According to HSE, LiGdW₂O₈ (#13) has a largest local moment of 6.87 Bohr magnetons, a magnetic polarization J of 0.00 T and an energy by which FM order is favored over the best competing order of 0.0 meV per magnetic atom.
At the r²SCAN level, Li₅GdAg₄ (#12) (remark: the magnetic order is undecided) shows a largest local moment of 7.25 Bohr magnetons, a magnetic polarization J of 0.49 T and an abs(P(EF)) of 9 %.
According to r2SCAN+rVV10, TlUS₃ (#148) has a largest local moment of 1.22 Bohr magnetons and a magnetic polarization J of 0.00 T.
According to r²SCAN, FePd₂H₂ (#139) has a largest local moment of 3.42 Bohr magnetons, a magnetic polarization J of 0.00 T, an abs(P(EF)) of 0.0 % and an energy by which FM order is favored over the best competing order of -26 meV per magnetic atom.
At the r²SCAN level, MnPtGe (P63/mmc) shows a largest local moment of 4.13 Bohr magnetons, a magnetic polarization J of 1.04 T, an abs(P(EF)) of 1 % and an energy by which FM order is favored over the best competing order of 6 meV per magnetic atom. As measured, MnPtGe (P-62c) has a saturation moment per atom of 1.1 μB (powder, 1.8 K, SQUID magnetometry).
According to GGA-PBE, MoFeP (P-62m) has a largest local moment of 0.28 Bohr magnetons, a magnetic polarization J of 0.13 T, an abs(P(EF)) of 1 % and an energy by which FM order is favored over the best competing order of 0.0 meV per magnetic atom.
At the r²SCAN level, Li₅Mn₃P₄ (#115) (remark: the magnetic order is undecided) shows a largest local moment of 3.83 Bohr magnetons, a magnetic polarization J of 0.24 T, an abs(P(EF)) of 60 % and an energy by which FM order is favored over the best competing order of -329 meV per magnetic atom.
At the r²SCAN level, Fe₃Pd (#225) shows a largest local moment of 3.17 Bohr magnetons, a magnetic polarization J of 2.08 T, an abs(P(EF)) of 57 % and an energy by which FM order is favored over the best competing order of 129.1 meV per magnetic atom.
At the r²SCAN level, IrVO₄ (#47) shows a largest local moment of 0.89 Bohr magnetons, a magnetic polarization J of 0.00 T, an abs(P(EF)) of 0.0 % and an energy by which FM order is favored over the best competing order of -2 meV per magnetic atom.
At the r2SCAN+U level, Na₃Cr₄O₁₂ (#146) shows a largest local moment of 2.28 Bohr magnetons, a magnetic polarization J of 0.14 T and an energy by which FM order is favored over the best competing order of 1 meV per magnetic atom.
According to r²SCAN, CeNi₂Si (#166) has a largest local moment of 0.80 Bohr magnetons, a magnetic polarization J of 0.00 T, an abs(P(EF)) of 0.0 % and an energy by which FM order is favored over the best competing order of -4.9 meV per magnetic atom.
According to r²SCAN, MnPtGa (#216) has a largest local moment of 3.99 Bohr magnetons, a magnetic polarization J of 0.00 T, an abs(P(EF)) of 0.0 % and an energy by which FM order is favored over the best competing order of -134.4 meV per magnetic atom. In experiments on it, the saturation moment per atom is 1.06 μB (C1_b half-Heusler).
According to r²SCAN, Ag₅Fe₃In₂S₁₀ (#6) has a largest local moment of 3.46 Bohr magnetons, a magnetic polarization J of 0.00 T and an energy by which FM order is favored over the best competing order of -383 meV per magnetic atom.
According to r²SCAN, Mn6GaGe (I-4m2) has a largest local moment of 3.53 Bohr magnetons, a magnetic polarization J of 0.00 T, an abs(P(EF)) of 0.0 % and an energy by which FM order is favored over the best competing order of -107 meV per magnetic atom.
According to r²SCAN, YMnOs (Imma) has a largest local moment of 3.55 Bohr magnetons, a magnetic polarization J of 0.00 T, an abs(P(EF)) of 0.0 % and an energy by which FM order is favored over the best competing order of -82 meV per magnetic atom.
According to r2SCAN+rVV10, MnTe (#216) has a largest local moment of 4.34 Bohr magnetons, a magnetic polarization J of 0.00 T and an energy by which FM order is favored over the best competing order of -110 meV per magnetic atom. Measurements on MnTe (NiAs type, P63/mmc) find an ordered moment of 5 μB (for Mn).
At the r²SCAN level, Sr₂MnCuP₂F (#59) shows a largest local moment of 3.74 Bohr magnetons, a magnetic polarization J of 0.00 T, an abs(P(EF)) of 0.0 % and an energy by which FM order is favored over the best competing order of -398 meV per magnetic atom.
According to r²SCAN, SmCo₂N₂ (#139) (remark: 4f moments left out) has a largest local moment of 2.15 Bohr magnetons, a magnetic polarization J of 0.00 T, an abs(P(EF)) of 0.0 % and an energy by which FM order is favored over the best competing order of -18 meV per magnetic atom.
At the r²SCAN level, MnCr₄VS₈ (#10) shows a largest local moment of 4.21 Bohr magnetons, a magnetic polarization J of 0.00 T and an energy by which FM order is favored over the best competing order of -100 meV per magnetic atom.
According to r²SCAN, Zr₂Co₂Pb (#65) has a largest local moment of 1.25 Bohr magnetons, a magnetic polarization J of 0.00 T, an abs(P(EF)) of 0.0 % and an energy by which FM order is favored over the best competing order of -13 meV per magnetic atom.
According to r2SCAN+U+rVV10, Cs₃V₂Br₉ (#194) (remark: the magnetic order is undecided) has a largest local moment of 1.82 Bohr magnetons, a magnetic polarization J of 0.10 T and an energy by which FM order is favored over the best competing order of 0.0 meV per magnetic atom.
At the r²SCAN level, UNb₂O₇ (#63) (remark: the magnetic order is undecided) shows a largest local moment of 1.58 Bohr magnetons, a magnetic polarization J of 0.18 T, an abs(P(EF)) of 64 % and an energy by which FM order is favored over the best competing order of 2 meV per magnetic atom.
According to r²SCAN, YCo₆ (#139) has a largest local moment of 1.95 Bohr magnetons, a magnetic polarization J of 1.27 T, an abs(P(EF)) of 64 % and an energy by which FM order is favored over the best competing order of 116 meV per magnetic atom.
At the r2SCAN+U level, MnSO₄ (#31) shows a largest local moment of 4.26 Bohr magnetons, a magnetic polarization J of 0.00 T and an energy by which FM order is favored over the best competing order of -9 meV per magnetic atom. As measured, MnSO4 (CrVO4 type) has an ordered moment of 4.8 μB (for Mn, neutron diffraction).
According to HSE, PbPdF6 (R-3) has a largest local moment of 1.47 Bohr magnetons, a magnetic polarization J of 0.00 T and an energy by which FM order is favored over the best competing order of -15 meV per magnetic atom.
At the r²SCAN level, MoTcAlSi₂ (#107) (remark: the magnetic order is undecided) shows a largest local moment of 0.26 Bohr magnetons, a magnetic polarization J of 0.10 T, an abs(P(EF)) of 10 % and an energy by which FM order is favored over the best competing order of 3 meV per magnetic atom.
According to r2SCAN+U, Cs2CrI4Br (P4/mmm) (remark: the magnetic order is undecided) has a largest local moment of 3.70 Bohr magnetons, a magnetic polarization J of 0.00 T, an abs(P(EF)) of 0.0 % and an energy by which FM order is favored over the best competing order of -3 meV per magnetic atom.
At the r²SCAN level, BiFeO4 (P2/c) shows a largest local moment of 3.79 Bohr magnetons, a magnetic polarization J of 0.00 T, an abs(P(EF)) of 0.0 % and an energy by which FM order is favored over the best competing order of -111 meV per magnetic atom.
According to r2SCAN+rVV10, VMnNi₂Sb₂ (#122) has a largest local moment of 3.94 Bohr magnetons, a magnetic polarization J of 0.70 T, an abs(P(EF)) of 99 % and an energy by which FM order is favored over the best competing order of 59 meV per magnetic atom.
According to GGA-PBEsol, Sc₅Sb₃ (#193) (remark: the magnetic order is undecided) has a largest local moment of 0.12 Bohr magnetons, a magnetic polarization J of 0.03 T, an abs(P(EF)) of 2 % and an energy by which FM order is favored over the best competing order of 1 meV per magnetic atom.
According to r2SCAN+U, Ni₂FeO₂(BO₃) ludwigite has a largest local moment of 3.96 Bohr magnetons, a magnetic polarization J of 0.41 T and an energy by which FM order is favored over the best competing order of -46 meV per magnetic atom.
At the GGA-PBE level, La₂CdIrO₆ (#14) shows a largest local moment of 0.44 Bohr magnetons, a magnetic polarization J of 0.08 T, an abs(P(EF)) of 96 % and an energy by which FM order is favored over the best competing order of 15 meV per magnetic atom.